Computed values

According to DFT (PBEsol), Sc2CoGa2Al10 (P4/mmm) has a volume of 16.2 Å3/atom.
According to r2SCAN meta-GGA, SrGa2S4 (Cccm) has a volume of 23.9 Å3/atom.
At the HSE06 hybrid DFT level, ScTiIrGa (P4mm) shows a volume of 16.5 Å3/atom.
At the DFT (PBEsol) level, Pb6Sn4S6Te3Se (Cm) shows a volume of 27.3 Å3/atom.
According to r2SCAN meta-GGA, skutterudite Co2Sn3Se3 has a volume of 20.8 Å3/atom.
At the r2SCAN meta-GGA level, YbZr2Ru3 (P4/mmm) shows a volume of 17.8 Å3/atom.
At the MACE-MPA-0 (machine-learned potential) level, Mg2Sc6O (Fm-3m) ((001)-plane biaxial strain: -1.2%) shows a volume of 21.0 Å3/atom.
According to r2SCAN+D3(BJ)-ATM, MoZn3 (P63/mmc) has a volume of 13.9 Å3/atom.
At the r2SCAN+rVV10 level, CrZr6Cl12 (R-3) shows a volume of 24.4 Å3/atom.
At the r2SCAN meta-GGA level, SnGe6C (Cm) shows a volume of 21.0 Å3/atom.
According to r2SCAN+U, Co2O(AsO4) (Pnnm) has a volume of 12.9 Å3/atom.
According to r2SCAN meta-GGA, Li2LaLuPd2Sn2 (P-4m2) has a volume of 19.7 Å3/atom.
At the r2SCAN+rVV10 level, Pb (Fm-3m) shows a volume of 30.5 Å3/atom. Measurements on it find a volume of 30.32 Å³/atom (diffraction).
At the r2SCAN+D3(BJ) level, TaMo3S5Te3 (Pm) shows a volume of 21.0 Å3/atom.
At the vdW-DF2 level, Cu5Hg2Al (I4/mmm) (remark: doubtful: it relaxed to a cell whose proportions differ from the given one's by over 8%) shows a volume of 15.5 Å3/atom.
At the PET-OMat-S (machine-learned potential) level, B5N4P (I-4) (under uniaxial strain of +1.6% in the [001] direction) shows a volume of 7.1 Å3/atom.